Calculated properties

La6Si2PBr3 in C2/m | r2SCAN+rVV10 | lanthanum 5d occupation number per atom 2.1 | mean energy of the filled lanthanum 5d states measured from the Fermi level -2.33 eV | lanthanum 4f occupation number per atom 0.1 | mean energy of the filled lanthanum 4f states measured from the Fermi level -2.02 eV | silicon 3p occupation number per atom 2.9 | mean energy of the filled silicon 3p states measured from the Fermi level -1.60 eV
orthorhombic ZnSiN2 in Pna21 | HSE06 hybrid DFT | a 5.237 Å | length of lattice vector b 6.262 Å; vs experimental value: a = 5.246, b = 6.28, c = 5.022 Å (powder XRD, on the paper's own axes)
SrSi2-type BaSi2, under uniaxial strain of +0.5% in the [001] direction | SevenNet-l3i5 (machine-learned potential) | volume per atom 25.9 Å³ per atom; vs experimental value: unstrained BaSi2 (P-3m1): volume 25.20 Å³/atom (diffraction)
Y5CS5 in C2/m | r2SCAN meta-GGA | Fermi-level density of states 0.19 per eV per atom
HfTi2Se6 in P-31m | r2SCAN+rVV10 | interband absorption edge 0.46 eV | plasmonic FOM (−Re ε/Im ε) at 633 nm 0.06 | total solar absorptance of an opaque surface 59 % | visible light transmittance of a 10 nm film 49 % | bandwidth of hyperbolic dispersion 0.00 eV | mean imaginary dielectric constant ε₂ due to interband transitions at wavelengths of 800 to 2500 nm 12
Ag3BiTe3 in R-3 | r2SCAN+rVV10 shifted to the HSE06 gap | n(E ⊥ c) at 589 nm 4.69 | refractive index for 589 nm light polarised parallel to the c-axis 5.74
K3VO4 in I-42m | DFT (PBEsol) (remark: without LO-TO splitting) | highest Γ-point phonon frequency 815 1/cm
Ba3PtAs4 in Immm | r2SCAN+rVV10 | N_5d(EF) of Ba in states/(eV·Ba atom) 0.16 | N_5d(EF) of Pt in states/(eV·Pt atom) 0.22 | N_4s(EF) of As in states/(eV·As atom) 0.023 | N_4p(EF) of As in states/(eV·As atom) 0.23
Fe2Bi3 in R-3c | r2SCAN meta-GGA | Fermi-level density of states 0.55 per eV per atom
ScMg4Pd15 in P4/mmm | r2SCAN meta-GGA | N_3d(EF) of Sc in states/(eV·Sc atom) 0.51 | N_4d(EF) of Pd in states/(eV·Pd atom) 0.92
CrGeS3 in R-3 | r2SCAN+rVV10 | energy above the hull (EAH) 30 meV/atom | E_coh 4.09 eV/atom | density ρ 3.79 g/cm³
K2TiHF7 in P21/m | r2SCAN meta-GGA | Vzz(Ti) 1.69 ×10²¹ V/m² | quadrupole asymmetry parameter for titanium 0.14 | abs(CQ) for Ti 10.1 MHz | highest nuclear quadrupole resonance frequency of titanium 2.16 MHz | Vzz(H) 3.16 ×10²¹ V/m² | quadrupole asymmetry parameter for hydrogen 0.01
Ga10Si2O19 in Cmc21 | r2SCAN meta-GGA | average QTAIM charge of Ga 2.00 e | average QTAIM charge of Si 3.31 e | average QTAIM charge of O -1.40 e
cubic double perovskite Pb2CoWO6 | r2SCAN meta-GGA | E_form -1.69 eV/atom
Al5N2P3 in R3m, fixed Al5N2As3 cell | DFT (PBEsol) | lowest zone-center optical phonon frequency (negative if imaginary) 77.93 1/cm
(NH4)6Sb4(SO4)3F12 in P3 | r2SCAN+D3 | static dielectric constant 8.1; vs experimental value: static permittivity 7.6 (single crystal, along a, independent of temperature)